Cs5Ga3S10Sc2 (space group No. 15) was studied in DFT-HSE06, where its calculated least direct gap equals 3.99 eV and its energy above competing phases equals 33 meV/atom.

α-zirconium nitride iodide was studied in DFT-HSE06, where its calculated least direct gap equals 2.19 eV.

Within DFT-HSE06, AlGaLa2O6 (space group No. 148) is found to have a calculated least direct gap of 5.84 eV.

Within DFT-HSE06, tetragonal indium monotelluride (space group No. 140) is found to have a calculated least direct gap of 0.20 eV. As measured, InTe (I4/mcm) has a band gap of 0.22 eV (polycrystal, optical absorption).

Within DFT-HSE06, La2Lu4O9 (space group No. 12) is found to have a calculated least direct gap of 5.48 eV, a density of 8.69 g/cm³ and an energy above competing phases of 86 meV/atom.

Within DFT-PBE, Ag4K2S3 (space group No. 12) is found to have a calculated least direct gap of 0.11 eV.

Within DFT-HSE06, Cs3RhCl2F4 (space group I4/m) is found to have a calculated least direct gap of 3.68 eV.

AsBa6Bi2N (space group No. 225) was studied in DFT-HSE06, where its calculated least direct gap equals 0.80 eV.

cesium nonachlorodibismuthate (Cs3Bi2Cl9) (space group No. 160) was studied in DFT-HSE06, where its calculated least direct gap equals 4.57 eV. When Cs3Bi2Cl9 (Pnma) is measured, the smallest direct gap is 4.42 eV (295 K, continuum onset).

Within DFT-r2SCAN, AuCs4KSn4 (space group No. 82) is found to have a calculated least direct gap of 1.21 eV.

Within DFT-HSE06, LiLa2O2(PO4) (space group P2/c) is found to have a calculated least direct gap of 6.38 eV.

Within r²SCANh, BrMg8RbSe8 (space group No. 6) is found to have a calculated least direct gap of 3.82 eV, a density of 3.28 g/cm³ and an energy above competing phases of 43 meV/atom.

cubic cesium calcium iodide was studied in DFT-HSE06, where its calculated least direct gap equals 5.08 eV.

Within DFT-HSE06, AlC6CuK2 (space group No. 74) is found to have a calculated least direct gap of 4.01 eV.

Br3CsIn (space group No. 225) was studied in DFT-HSE06, where its calculated least direct gap equals 2.03 eV.

BiCs2I6In (space group No. 225) was studied in DFT-HSE06, where its calculated least direct gap equals 0.45 eV.

Within DFT-PBE, BaCu2Se2 (space group No. 139) is found to have a calculated least direct gap of 0.46 eV. Experimentally, BaCu2Se2 (Pnma) has a band gap of 1.8 eV (powder, 295 K, diffuse reflectance).

Within DFT-HSE06, Ba3Lu4O9 (space group No. 155) is found to have a calculated least direct gap of 4.70 eV. Measurements on Ba3Lu4O9 (R3) find a band gap of 5.64 eV (powder, diffuse reflectance).

Cu2F8Hg (space group No. 97) was studied in r²SCAN+rVV10, where its calculated least direct gap equals 1.58 eV.

Within DFT-HSE06, jalpaite (Ag3CuS2) is found to have a calculated least direct gap of 0.98 eV. As measured, it has an optical gap of 1.05 eV (jalpaite, I41/amd, optical reflectance).

LiAl(SO4)2 (space group C2/m) was studied in DFT-r2SCAN, where its calculated least direct gap equals 6.95 eV.

NaPbSb (space group No. 186) was studied in DFT-HSE06, where its calculated least direct gap equals 1.03 eV.

Ba2CrRuO6 (space group P-3m1) was studied in DFT-r2SCAN, where its calculated least direct gap equals 0.78 eV.

Within DFT-r2SCAN, rubidium ozonide (RbO3) (space group No. 4) is found to have a calculated least direct gap of 1.77 eV.